Calculated properties

With rev-vdW-DF2, we obtain for rock-salt ScS in Fm-3m a volume of 17.4 Å³/atom. Measurements on ScS (Fm-3m) find a volume of 17.23 Å³/atom (diffraction).